Simulation summary

compound & space group & case & theory & remark & result & experiment \\
\hline
manganese(II) perrhenate & No. 164 & - & LDA+U & not the ground state & largest single-site spin moment (m_max) 4.548 Bohr magnetons & - \\
indium(I) bromide & No. 63 & - & r²SCAN0 & - & formation energy per atom -0.81 eV per atom & formation enthalpy -175.3 kJ/mol (298.15 K) \\
CuCr2WO8 & Cmmm & - & r2SCAN & - & T_C 455 K; mean-field critical temperature 862 K; θ_CW 862 K; total magnon bandwidth W_mag 503 meV & - \\
lithium tantalate & - & interstitial N diffusion, rhombohedral, +3 charge state & CCSD(T) embedded in RPA+ & In earlier runs, with structures that HSE06 relaxed itself, its barrier was 0.95 eV, so r2SCAN's may not suit this or the later methods; this method missed its lab check & energy barrier for diffusion within the (0 0 1) plane 0.90 eV & - \\
Ba2ZnAsBi & P21/m & -1% biaxial strain in the (010) plane & PET-MAD-S 1.6 (machine-learned potential) & - & average volume per atom 35.7 Å³ per atom & - \\
ZnNiY2C & No. 123 & - & r2SCAN & - & reflectance at 450 nm 49 %; reflectance at 550 nm 52 %; reflectance at 633 nm 47 %; reflectance at 650 nm 47 % & - \\
MnHo6Te2 & No. 189 & - & r²SCAN+rVV10 & - & per-axis rms displacement of Ho atoms from equilibrium at 0 K 0.036 angstrom; per-axis rms displacement of Mn atoms from equilibrium at 0 K 0.048 angstrom; per-axis rms displacement of Te atoms from equilibrium at 0 K 0.038 angstrom & - \\
rutile GeO2 & P42/mnm & interstitial Ge & HSE06 & further charges may be stable & (4+/2+) defect level above the top of the valence band 2.35 eV; (4+/2+) defect level below the bottom of the conduction band 1.41 eV; (2+/+) defect level above the top of the valence band 3.67 eV; (2+/+) defect level below the bottom of the conduction band 0.09 eV; (+/0) defect level above the top of the valence band 3.74 eV; (+/0) defect level below the bottom of the conduction band 0.02 eV & - \\
Nb6VGa & Pm-3 & - & r²SCAN with spin–orbit coupling & - & orbital moment μ_L of V for spins parallel to the a axis -0.039 Bohr magnetons & - \\
CuRh2Y2 & No. 71 & - & r2SCAN & - & reflectance at 450 nm 51 %; reflectance at 550 nm 49 %; reflectance at 633 nm 49 %; reflectance at 650 nm 49 % & - \\
AuCs2 & No. 136 & (110) slab, slab: large & RPBE & relaxed again to a volume 17% larger than its try's & energy of hydrogen adsorption with the revised Perdew–Burke–Ernzerhof (RPBE) functional -0.04 eV; CH3 adsorption energy (RPBE) 0.78 eV; ΔE(*H) − ΔE(*CH3) (GGA-RPBE) -0.82 eV & - \\
ZrSeHI & No. 160 & - & LDA & - & computed bandgap 1.40 eV & - \\
TlGe2PH4Cl6 & No. 4 & - & r²SCAN+rVV10 & - & average volume per atom 21.4 Å³ per atom & - \\
Ga7N2P2As3 & R3m & - & r2SCAN & - & average volume per atom 18.7 Å³ per atom & - \\
La2PtCuGe2 & P-6m2 & - & PBEsol & doubtful & ρλ product along [001] 63.99 10⁻¹⁶ Ω m² & - \\
InAgSeSO8 & No. 8 & - & PBEsol & - & bulk modulus B 36 GPa & - \\
SrSeO3 & P21/m & Er on Sr's site & r²SCAN with HSE06 band edges & - & ZPL position for hole capture by a center of charge 0 3.44 eV; lattice relaxation energy for hole capture by the 0 charge state 2.12 eV; average phonon energy for hole capture in charge state 0 41 meV; lower bound to the Huang-Rhys S factor for hole capture at a centre in charge state 0 51.7; classical activation energy for non-radiative capture of a hole by the defect with charge 0 0.21 eV; E_em (radiative h⁺ capture, initial charge 0) 1.32 eV & - \\
ThSr2S4 & No. 122 & - & r²SCAN+rVV10 & - & formation energy per atom -2.40 eV per atom & - \\
NiTm2As2 & No. 194 & - & r²SCAN with spin–orbit coupling & The undoped crystal's own electrons and holes change the coefficient by 10 μV/K or more up to 10²¹ per cm³ at 300 K, up to 10²¹ at 600 K and up to 10²¹ at 900 K, and the second set's often at heavier doping and lower temperature too. Those values, of which some even have their sign reversed, hang on the overlap, and on giving electrons and holes the same relaxation time. r2SCAN can close a real gap. In the DFT code and without spin-orbit coupling, HSE06 gives these bands no gap & Seebeck coefficient at zero doping and T = 300 K -10 μV/K; Seebeck coefficient at zero doping and T = 600 K -19 μV/K; Seebeck coefficient at zero doping and T = 900 K -25 μV/K & - \\
PuSr2K3O6 & No. 12 & - & r²SCAN+U & - & Pu spin moment magnitude (with SOC) 2.64 Bohr magnetons; total spin magnetic moment with spin-orbit coupling 2.84 μB per formula unit & - \\
silver niobate & No. 57 & - & r2SCAN & - & average volume per atom 12.2 Å³ per atom & volume 12.15 Å³/atom (292 K, diffraction) \\
AsP & P63mc & orbitals: As P & r²SCAN+D4 & - & computed smallest direct bandgap minus fundamental bandgap of an isolated layer 0.25 eV; isolated-layer ionization energy IE (work function if metallic) 6.11 eV; vacuum-level shift from one side of a freestanding layer to the other 0.48 eV; computed bulk-to-monolayer band-gap widening 2.18 eV; net sheet magnetisation of a free-standing layer 0 μB per nm² & - \\
a-In36.1Zn4.9O59 & - & - & r²SCAN+rVV10 & a learned potential made the glass & clamped-ion relative permittivity 4.61; static dielectric constant ε_0 16.4 & - \\
Mo2W6Nb3 & No. 12 & - & HSE06 & - & formation energy per atom -0.07 eV per atom & - \\
ZrSb & No. 63 & - & r2SCAN & - & plasma frequency 2.03 eV; rms Fermi velocity ⟨v_F²⟩^(1/2) 2.40 ×10⁵ m/s; ρλ 31.3 ×10⁻¹⁶ Ω m²; minimum unscreened plasma frequency 1.90 eV; max. plasma freq. 2.19 eV; figure of merit ρλ along the optimal transport axis 27.7 ×10⁻¹⁶ Ω m² & - \\
α-AgSbS2 & C2/c & electrons & HSE06 with spin–orbit coupling & - & S at carrier concentration 1e+18 cm⁻³ and T = 900 K -650 μV/K; S at carrier concentration 1e+19 cm⁻³ and T = 900 K -452 μV/K; S at carrier concentration 1e+20 cm⁻³ and T = 900 K -256 μV/K; S at carrier concentration 1e+21 cm⁻³ and T = 900 K -82 μV/K & - \\
Y2Rh4Ge3 & Cmce & - & r2SCAN & - & ε″ (interband, 0.5 eV) 86; ε″ (interband, 0.75 eV) 43; ε″ (interband, 1 eV) 32; ε″ (interband, 1.25 eV) 29; ε″ (interband, 1.5 eV) 23; ε″ (interband, 2 eV) 20 & - \\
Sr4LaO10B3 & No. 8 & positive charge carriers (holes) & HSE06 with spin–orbit coupling & - & maximum PF/τ at 300 K 8.3 ×10¹⁰ W/(m K² s); maximum PF/τ at 600 K 8.9 ×10¹⁰ W/(m K² s); maximum PF/τ at 900 K 8.7 ×10¹⁰ W/(m K² s) & - \\
NiCuGeS4 & No. 74 & - & r2SCAN & - & ⟨q_Bader⟩(Cu) 0.60 e; ⟨q_Bader⟩(Ni) 0.81 e; ⟨q_Bader⟩(Ge) 1.41 e; ⟨q_Bader⟩(S) -0.71 e & - \\
SnRb4O4 & No. 2 & at 300 K & r2SCAN & - & cutoff frequency for 50% of the phonon heat transport in 100 nm grains 33 cm⁻¹; cutoff frequency for 90% of the phonon heat transport in 100 nm grains 129 cm⁻¹ & - \\
ZrAuInGa & Pmmm & - & r2SCAN & - & reflectance at 450 nm 55 %; reflectance at 550 nm 56 %; reflectance at 633 nm 54 %; reflectance at 650 nm 54 % & - \\
CsRbO2Cl & No. 8 & - & HSE06 & - & computed smallest direct gap 2.76 eV & - \\